First-principles data

| Formula | Space group | Method | Remark | Ratio of bulk modulus to shear modulus | Longitudinal acoustic velocity [km/s] | S-wave velocity V$_{S}$ [km/s] | Mean sound speed [km/s] | Debye temperature [K] | Minimal lattice thermal conductivity (k$_{min}$) [W/m-K] | measured |
|---|---|---|---|---|---|---|---|---|---|---|
| Rb$_{3}$Mg$_{2}$Cl$_{7}$ | I4/mmm | r2SCAN+rVV10 | - | 2.16 | 4.11 | 2.20 | 2.45 | 245 | 0.53 | - |
| BaAgAu$_{2}$Si | P4/mmm | r²SCAN | metallic, and in good metals electrons carry most of the heat | 5.62 | 2.99 | 1.14 | 1.29 | 132 | 0.35 | - |
| FeCo2Ir | P4/mmm | r²SCAN | metallic, and in good metals electrons carry most of the heat | 2.71 | 5.26 | 2.62 | 2.94 | 378 | 1.1 | - |
| C9H10AgNO3 | P21 | r2SCAN+rVV10 | - | 2.89 | 3.70 | 1.80 | 2.02 | 285 | 0.91 | - |
| BaAu6In4 | P-6 | r²SCAN | metallic, and in good metals electrons carry most of the heat | 4.23 | 2.89 | 1.22 | 1.38 | 146 | 0.37 | - |
| Mg$_{2}$VO$_{4}$ | I4$_{1}$/amd | r2SCAN+U | - | 3.16 | 8.00 | 3.78 | 4.25 | 581 | 1.8 | - |
| C$_{7}$H$_{17}$NaO$_{10}$ | P2$_{1}$ | r2SCAN+rVV10 | - | 2.43 | 4.73 | 2.44 | 2.73 | 406 | 1.3 | - |
| SrIrZnGa$_{2}$ | P4/mmm | r²SCAN | metallic, and in good metals electrons carry most of the heat | 2.71 | 4.18 | 2.08 | 2.33 | 247 | 0.59 | - |
| Li$_{6}$Ho(BO$_{3}$)$_{3}$ | P2$_{1}$/c | r²SCAN | - | 1.93 | 6.51 | 3.60 | 4.01 | 559 | 1.7 | - |
| C$_{9}$H$_{7}$FO$_{2}$S | P$\bar{1}$ | r2SCAN+rVV10 | - | 2.67 | 3.53 | 1.77 | 1.98 | 272 | 0.84 | - |
| Ba$_{2}$InSi | Amm2 | r²SCAN | - | 1.72 | 3.12 | 1.79 | 1.99 | 178 | 0.34 | - |
| Co$_{6}$OF$_{11}$ | Amm2 | r2SCAN+U | - | 3.67 | 5.95 | 2.66 | 3.00 | 396 | 1.2 | - |
| defect chalcopyrite CoGa$_{2}$S$_{4}$ | - | r²SCAN | - | 1.63 | 4.96 | 2.88 | 3.20 | 347 | 0.79 | - |
| Sc$_{6}$MnIn$_{2}$ | P$\bar{6}$2m | r²SCAN | metallic, and in good metals electrons carry most of the heat | 1.77 | 5.10 | 2.90 | 3.22 | 338 | 0.75 | - |
| Ta5GeB2 | I4/mcm | r²SCAN | metallic, and in good metals electrons carry most of the heat | 1.49 | 5.68 | 3.38 | 3.74 | 461 | 1.2 | Debye temperature 348 K (calorimetric, low-temperature heat capacity) |
| Y$_{2}$CoRhAl | Imm2 | r²SCAN | metallic, and in good metals electrons carry most of the heat | 3.00 | 4.64 | 2.23 | 2.50 | 277 | 0.70 | - |